According to r2SCAN meta-GGA, TiGa2O2 [P2/c] has a formation energy of -1.93 eV/atom.
At the r2SCAN meta-GGA level, SnZnRh4Sc2 [R-3m] shows a formation energy of -0.92 eV/atom.
At the r2SCAN+U level, UHg3Te2Br6 [C2/m] shows a formation energy of -0.89 eV/atom.
According to r2SCAN meta-GGA, Mo2LuCsO8 [P-3m1] has a formation energy of -2.62 eV/atom.
At the r2SCAN+U level, Mn2PbCaO6 [Pmc21] shows a formation energy of -2.04 eV/atom.
According to r2SCAN meta-GGA, Pd4Ce3H12 [Im-3m] has a formation energy of -0.47 eV/atom.
When EuS (Fm-3m) is measured, the formation enthalpy is -106.7 kcal/mol, or -2.313 eV/atom (298 K). According to DFT-LDA, rock salt europium sulfide has a formation energy of -2.33 eV/atom.
According to r2SCAN meta-GGA, La6RhZn [I4/mmm] has a formation energy of -0.25 eV/atom.
According to DFT (PBEsol), HgCdK2Sb2 [P-6m2] has a formation energy of -0.37 eV/atom.
At the r2SCAN meta-GGA level, La2YMg9 [R-3m] shows a formation energy of -0.07 eV/atom.
According to r2SCAN+rVV10, CrNiTe4 [C2/m] has a formation energy of -0.28 eV/atom.
According to DFT (PBEsol), PtIr3Ge2 [P-6m2] has a formation energy of -0.06 eV/atom.
At the DFT (PBEsol) level, AlBaBO3F2 [P63/m] shows a formation energy of -3.22 eV/atom.
According to r2SCAN+U, V2SiO6 [Cm] has a formation energy of -2.59 eV/atom.
According to PET-OMAD-S (machine-learned potential), Cd2Na2Cs2Te3Se [C2] has a formation energy of -0.83 eV/atom.
At the r2SCAN+rVV10 level, LiNa2I2Br [Cmc21] shows a formation energy of -1.53 eV/atom.
According to r2SCAN+rVV10, PdBa6N2 [C2/m] has a formation energy of -0.46 eV/atom.
At the r2SCAN meta-GGA level, TiLaN2 [Pmmn] shows a formation energy of -1.72 eV/atom.
At the r2SCAN meta-GGA level, NbAlLaKO6 [F-43m] shows a formation energy of -3.14 eV/atom.
According to r2SCAN meta-GGA, Ti2Ir2SiGe [P-6m2] has a formation energy of -0.83 eV/atom.
Experiment gives Ag2MoO4 (Fd-3m) a formation enthalpy of -840.9 kJ/mol. According to optB88-vdW, β-silver molybdate has a formation energy of -1.34 eV/atom.
According to HSE06 hybrid DFT, ZnRh2Hf [P4/mmm] has a formation energy of -1.02 eV/atom.
According to DFT-LDA, AuNi2Cu9 [P4/mmm] (remark: doubtful: it includes the strain energy of another functional's geometry) has a formation energy of 0.00 eV/atom.
At the r2SCAN meta-GGA level, CuSr2O2ClBr [I4mm] shows a formation energy of -2.32 eV/atom.
According to HSE06 hybrid DFT, TiRh4Al5 [P4/mmm] (remark: doubtful: it includes the strain energy of another functional's geometry) has a formation energy of -1.17 eV/atom.
At the r2SCAN meta-GGA level, Sr3SbBO3 [P63/mmc] shows a formation energy of -2.59 eV/atom.
According to r2SCAN meta-GGA, Al4Pd2YSr [Amm2] has a formation energy of -0.71 eV/atom.
According to r2SCAN meta-GGA, SnTiZr [P4/nmm] has a formation energy of -0.53 eV/atom.
Experimentally, AlO(OH) (Pnma) has a formation enthalpy of -2000 kJ/mol for Al2O3(H2O) (diaspore, 298 K). At the r2SCANh level, diaspore (aluminum oxyhydroxide) [Pnma] shows a formation energy of -2.52 eV/atom.
At the r2SCAN meta-GGA level, LaLuAsBi [R3m] shows a formation energy of -1.41 eV/atom.
At the r2SCAN meta-GGA level, VPd4Al [P4/mmm] shows a formation energy of -0.52 eV/atom.
At the r2SCAN meta-GGA level, GaCu2ScO4 [P-3m1] shows a formation energy of -2.05 eV/atom.